Within r2SCAN+rVV10, Cl3CsSc (P6_3/mmc, #194) is found to have a volume of 27.8 Å³ per atom. Measurements on Cl3CsSc (P63/mmc) find a volume of 28.28 Å³/atom (diffraction). Within r2SCAN+U+rVV10, Cl6CrK4 (P4/mnc, #128) is found to have a volume of 26.5 Å³ per atom. Ag4S3Se (Pm, #6) was studied in PET-OMat-S (machine-learned potential), where its volume equals 20.8 Å³ per atom. Within r²SCAN, O5ScSr4 (P-3m1, #164) is found to have a volume of 17.7 Å³ per atom. Ge2Rh3Sb (P6/mmm, #191) was studied in vdW-DF-cx, where its volume equals 17.1 Å³ per atom. Within GAM, scheelite-type O4ScV (I4_1/a, #88) is found to have a volume of 10.9 Å³ per atom. In the lab, O4ScV (I41/amd) shows a volume of 11.79 Å³/atom (296 K, diffraction). Cd3S2Se2Sn (Pmm2, #25) was studied in r²SCAN, where its volume equals 22.6 Å³ per atom. Cr4Se8U (R-3m, #166) was studied in r²SCAN, where its volume equals 23.2 Å³ per atom. C2GaPTa4 (P-6m2, #187) was studied in LAK, where its volume equals 14.2 Å³ per atom. CaCo2Ga9 (P6/mmm) was studied in r²SCAN, where its volume equals 16.7 Å³ per atom. Within HSE, B4CrMn (P6/mmm, #191) (remark: doubtful) is found to have a volume of 8.1 Å³ per atom. Within r²SCAN, kusachiite (Bi2CuO4) (remark: not the ground state) is found to have a volume of 15.1 Å³ per atom. Experiment gives it a volume of 14.96 Å³/atom (2 K, diffraction). Within r²SCAN, Ca2CuIn (P4/mmm, #123) is found to have a volume of 25.2 Å³ per atom. Within HISS, NTi2Zn (P6_3/mmc, #194) is found to have a volume of 12.8 Å³ per atom. GaLi2Rh (F-43m, #216) was studied in rev-vdW-DF2, where its volume equals 13.4 Å³ per atom. As measured, it has a volume of 13.72 Å³/atom (diffraction). Within mBEEF, half-Heusler TiPtGe (F-43m) (+1.5% uniaxial strain along [110]) is found to have a volume of 17.3 Å³ per atom. bcc Mo was studied in r²SCAN, where its volume equals 15.6 Å³ per atom. In the lab, it shows a volume of 15.58 Å³/atom (diffraction). Within r2SCAN+U+rVV10, BaCl4Co (I4_1/amd, #141) is found to have a volume of 31.4 Å³ per atom. Within r²SCAN, antiperovskite Ca3OSn (Pm-3m, #221) is found to have a volume of 22.4 Å³ per atom. When it is measured, the volume is 22.59 Å³/atom (diffraction). Within r2SCAN+rVV10, Ba2ScAlSe5 (Cmc21) is found to have a volume of 27.9 Å³ per atom. CuGaOSe (P3m1, #156) (at 5 GPa) was studied in MACE-MPA-0 (machine-learned potential), where its volume equals 16.2 Å³ per atom. BGa3P4 (Pmm2, #25) was studied in PET-MAD-S 1.6 (machine-learned potential), where its volume equals 17.8 Å³ per atom. As4GaIn3 (P-4m2, #115) (+1.5% biaxial strain in the (110) plane) was studied in AM05, where its volume equals 27.4 Å³ per atom. Within GGA-PBEsol, Mg5Ni (P4/mmm, #123) is found to have a volume of 19.3 Å³ per atom.